First-principles data

Cs5InBr6 (C2/m, monoclinic) by r2SCAN+rVV10 shifted to the HSE06 gap => refractive index at long wavelengths 1.72, electronic permittivity 2.97, refractive index at 589 nm 1.77, birefringence at long wavelengths 0.001, birefringence at 589 nm 0.001, Abbe number 23
CaCo2P2 (I4/mmm, tetragonal) by DFT-r2SCAN => resistivity times mean free path along worst axis 14.2 ×10⁻¹⁶ Ω m², spin polarisation of current 28 %
TaW7 (P4/mmm), interstitial Cl by DFT-r2SCAN => binding energy of one added Cl atom -7.27 eV, volume that one added Cl atom takes up 20.8 Å³, change of the cell's net moment with one Cl atom added 0.00 μB
NdFeO3 (Pnma) by optB88-vdW (remark: in its own antiferromagnetic order; 4f moments left out) => net moment 0.00 μB/atom
I-42d CuGaSe2 (101)/P-4m2 AlInAs2 (100) [zincblende (110)] junction by r2SCAN+rVV10 => work of separation 0.883 J/m², shortest distance across 2.27 Å, interface dipole 0.0310 eV
LiTi2Co2Rh4Sn3 (P-3m1, trigonal), double counting: fixed, bands: pbesol, kelvin: 300 by PBEsol+DMFT at 300 K with a fixed double counting, paramagnetic => paramagnet's gap by DMFT 0.0 eV, mass enhancement by DMFT 2.66, electronic heat capacity coefficient γ by DMFT, per formula unit 115.4 mJ/(mol K²), paramagnet's largest lasting local moment along one axis by DMFT 0.64 μB, largest instantaneous local moment along one axis by DMFT 1.56 μB
orthorhombic SZO (Pnma, orthorhombic), evaluated at temperature T = 600 K by DFT-r2SCAN => cubic forces at classical thermal displacements percent of harmonic 20, four phonon percent of heat carrying phonons scattering 18, tunnelling percent of conductivity 34
Li2BeI4 (I-42m, tetragonal) by r2SCAN+rVV10 => quadrupole coupling size (Be) 0.015 MHz, highest NQR line (Be) 0.007 MHz, field gradient Vzz (I) 24.3 ×10²¹ V/m², field gradient's asymmetry (I) 0.55, quadrupole coupling size (I) 404 MHz, highest NQR line (I) 115 MHz
SrLa2Au6 (P6/mmm) by DFT-r2SCAN => width of hyperbolic range 0.00 eV, mean interband ε2 from 800 to 2500 nm 27
I4_1/a SrZnF4 (001)/P4_2/nmc ZrO2 (001) heterojunction, lattice match 2 by r2SCAN+rVV10 with HSE06 band edges => valence offset (film less substrate) -1.81 eV, conduction offset (film less substrate) 0.155 eV
CaCO3 (P321), (0001) surface, ending in half a plane of Ca over CO3, from the bulk band edges by DFT-r2SCAN => surface electron affinity 0.07 eV
SrPdAu2Ge (Imm2, orthorhombic) by DFT-r2SCAN => energy of formation -0.59 eV/atom
Na2Hg2CaBi2 (R-3m) by MACE-MPA-0 (machine-learned potential) => volume 31.7 Å³/atom
beta-boron trioxide (Cmc2_1, orthorhombic), evaluated at temperature T = 300 K by DFT-r2SCAN => cubic forces at classical thermal displacements percent of harmonic 10, four phonon percent of heat carrying phonons scattering 2, tunnelling percent of conductivity 0.00
BaCuP (P-6m2, hexagonal), evaluated at temperature T = 300 K by DFT-r2SCAN => lattice thermal conductivity within one 100 nm grain (a) 2.5 W/(m K), lattice thermal conductivity within one 100 nm grain (b) 2.5 W/(m K), lattice thermal conductivity within one 100 nm grain (c) 3.6 W/(m K)
CdCl2 (cadmium chloride) (R-3m, rhombohedral) by BEEF-vdW => energy of formation -1.24 eV/atom; vs lab value: formation enthalpy -391 kJ/mol (298 K, thermochemical tables)